DFT results

Sm3Co6Sn5 (space group Immm) was studied in r2SCAN (remark: 4f moments left out), where its normalized volume derivative of the magnetic moment, (V/M)(dM/dV) equals 1.13 and its bulk modulus equals 95.8 GPa.
Within r2SCAN, La5Pb3C (space group P63/mcm) is found to have a normalized volume derivative of the magnetic moment, (V/M)(dM/dV) of -0.46 and a bulk modulus of 54.1 GPa.
Within r²SCAN+rVV10, Y6IrSb2 (space group P-62m) is found to have a normalized volume derivative of the magnetic moment, (V/M)(dM/dV) of 0.23 and a bulk modulus of 71.5 GPa.
HfCoNiGa (space group F-43m) was studied in r2SCAN, where its normalized volume derivative of the magnetic moment, (V/M)(dM/dV) equals 0.68 and its bulk modulus equals 170 GPa.
Within r2SCAN, La6ZnSn2 (space group P-62m) is found to have a normalized volume derivative of the magnetic moment, (V/M)(dM/dV) of 1.68 and a bulk modulus of 44.7 GPa.
Within r2SCAN, SrTi2Sb2O (space group P4/mmm) is found to have a normalized volume derivative of the magnetic moment, (V/M)(dM/dV) of 1.49 and a bulk modulus of 68.1 GPa.
Within r2SCAN, Fe2Pd3Ag (space group P4/mmm) is found to have a normalized volume derivative of the magnetic moment, (V/M)(dM/dV) of 0.32 and a bulk modulus of 158 GPa.
GdNi3Al9 (space group R32) was studied in r2SCAN, where its normalized volume derivative of the magnetic moment, (V/M)(dM/dV) equals 0.05 and its bulk modulus equals 113 GPa.
MgGaCrO4 (space group P4122) was studied in r²SCAN+U, where its normalized volume derivative of the magnetic moment, (V/M)(dM/dV) equals 0.18 and its bulk modulus equals 186 GPa.
Within r2SCAN, Nb5CrRu4 (space group P4/mmm) is found to have a normalized volume derivative of the magnetic moment, (V/M)(dM/dV) of -3.82 and a bulk modulus of 233 GPa.
Sr2TiRuO6 (space group I4/m) was studied in r2SCAN, where its normalized volume derivative of the magnetic moment, (V/M)(dM/dV) equals 0.25 and its bulk modulus equals 190 GPa.
BaMg2IrGa (space group P4/mmm) was studied in r2SCAN, where its normalized volume derivative of the magnetic moment, (V/M)(dM/dV) equals 1.53 and its bulk modulus equals 60.6 GPa.
Within r2SCAN, Cu2MnAlSe4 (space group I-4) is found to have a normalized volume derivative of the magnetic moment, (V/M)(dM/dV) of 0.50 and a bulk modulus of 65.6 GPa.
Experiment gives Fe4O5 (Cmcm) a bulk modulus of 188 GPa (high-pressure Fe4O5, powder, 300 K, synchrotron XRD in diamond-anvil cell). Within r²SCAN+U, Fe4O5 (space group Cmcm) is found to have a normalized volume derivative of the magnetic moment, (V/M)(dM/dV) of 0.07 and a bulk modulus of 187 GPa.
Within r2SCAN, Sc3FeZn2 (space group P4/mmm) is found to have a normalized volume derivative of the magnetic moment, (V/M)(dM/dV) of 1.42 and a bulk modulus of 77.9 GPa.
Ba2Ni2Ge (space group R-3m) was studied in r²SCAN+rVV10, where its normalized volume derivative of the magnetic moment, (V/M)(dM/dV) equals -0.92 and its bulk modulus equals 25.5 GPa.
Mn5As4 (space group I4/m) was studied in r2SCAN, where its normalized volume derivative of the magnetic moment, (V/M)(dM/dV) equals 0.62 and its bulk modulus equals 42.4 GPa.
Within r2SCAN, FePd6Cu2 (space group Fmmm) is found to have a normalized volume derivative of the magnetic moment, (V/M)(dM/dV) of 0.11 and a bulk modulus of 177 GPa.
Within r²SCAN+rVV10, Sc5Cl8 (space group C2/m) is found to have a normalized volume derivative of the magnetic moment, (V/M)(dM/dV) of 1.09 and a bulk modulus of 26.7 GPa.
FePtCu2 (space group I-4m2) was studied in r2SCAN, where its normalized volume derivative of the magnetic moment, (V/M)(dM/dV) equals 0.30 and its bulk modulus equals 188 GPa.
Within r2SCAN, Ti4Mn3Au (space group P4/mmm) is found to have a normalized volume derivative of the magnetic moment, (V/M)(dM/dV) of 6.32 and a bulk modulus of 118 GPa.
FeCo2Ge4 (space group C2/m) was studied in r2SCAN, where its normalized volume derivative of the magnetic moment, (V/M)(dM/dV) equals 2.45 and its bulk modulus equals 125 GPa.
TiTa3Mn8 (space group P3m1) was studied in r2SCAN, where its normalized volume derivative of the magnetic moment, (V/M)(dM/dV) equals 2.18 and its bulk modulus equals 109 GPa.
Within r2SCAN, NbVAl (space group Imma) is found to have a normalized volume derivative of the magnetic moment, (V/M)(dM/dV) of 7.58 and a bulk modulus of 152 GPa.
Within r2SCAN, Ta3Cr3N (space group Fd-3m) is found to have a normalized volume derivative of the magnetic moment, (V/M)(dM/dV) of 9.39 and a bulk modulus of 255 GPa.
Within r2SCAN, MnCu8 (space group I4/mmm) is found to have a normalized volume derivative of the magnetic moment, (V/M)(dM/dV) of 0.30 and a bulk modulus of 150 GPa.
TaNbFe4 (space group F-43m) was studied in r2SCAN, where its normalized volume derivative of the magnetic moment, (V/M)(dM/dV) equals 1.18 and its bulk modulus equals 191 GPa.
Ba3Fe2PdO9 (space group P-3m1) was studied in r²SCAN+U, where its normalized volume derivative of the magnetic moment, (V/M)(dM/dV) equals 0.73 and its bulk modulus equals 140 GPa.
Within r2SCAN, La5Ga2Bi (space group I4/mcm) is found to have a normalized volume derivative of the magnetic moment, (V/M)(dM/dV) of 4.07 and a bulk modulus of 41.6 GPa.
Ti6Ga2N (space group I4/mmm) was studied in r2SCAN, where its normalized volume derivative of the magnetic moment, (V/M)(dM/dV) equals 3.72 and its bulk modulus equals 144 GPa.
Within r2SCAN, Sc4FeCo (space group P4/mmm) is found to have a normalized volume derivative of the magnetic moment, (V/M)(dM/dV) of 1.52 and a bulk modulus of 67.9 GPa.
Ti4TaPd3 (space group Pmmm) was studied in r2SCAN, where its normalized volume derivative of the magnetic moment, (V/M)(dM/dV) equals 1.05 and its bulk modulus equals 158 GPa.